K2LiP [Cmcm] was studied in r²SCAN+rVV10, where its atomic volume equals 28.0 Å³/atom.
Within r²SCAN+rVV10, rhombohedral PuSe₂Tl [#166] is found to have an atomic volume of 29.9 Å³/atom.
Cd3ZnSTe3 [R3m] (-1.5% biaxial strain in the (11-20) plane) was studied in Stillinger-Weber (force field), where its atomic volume equals 29.5 Å³/atom.
Within vdW-DF-cx, tetragonal Ba₂Lu₂O₅ [#123] (at 4 GPa) is found to have an atomic volume of 16.4 Å³/atom.
Within DFT (PBEsol), monoclinic As₂Nb₃P₂Ta [#8] is found to have an atomic volume of 16.3 Å³/atom.
A substitutionally disordered alloy of PdₓRh₁₋ₓTe (x = 0.5) [#194] was studied in r2SCAN meta-GGA, where its atomic volume equals 20.9 Å³/atom.
Within r2SCAN meta-GGA, MgLa4Ag2Zn [R-3m] (-0.5% uniaxial strain along [0001]) is found to have an atomic volume of 28.3 Å³/atom.
Experimentally, CuSc (Pm-3m) has a volume of 17.26 Å³/atom (diffraction). CsCl-type CuSc was studied in DFT (PBEsol), where its atomic volume equals 16.6 Å³/atom.
Within r2SCAN meta-GGA, hexagonal InPd₂Y [#194] is found to have an atomic volume of 20.2 Å³/atom.
Within rev-vdW-DF2, monoclinic C₂F₆Se [#11] (at 4.5 GPa) (remark: doubtful: two programs disagree under rev-vdW-DF2) is found to have an atomic volume of 11.7 Å³/atom.
In the lab, AsBiO4 (I41/a) shows a volume of 12.58 Å³/atom (diffraction). tetragonal AsBiO₄ [#88] was studied in r2SCAN meta-GGA, where its atomic volume equals 12.7 Å³/atom.
monoclinic AsLa₂PPd₄Sb₂ [#11] (2 + 2 superlattice) was studied in DFT (PBEsol), where its atomic volume equals 20.3 Å³/atom.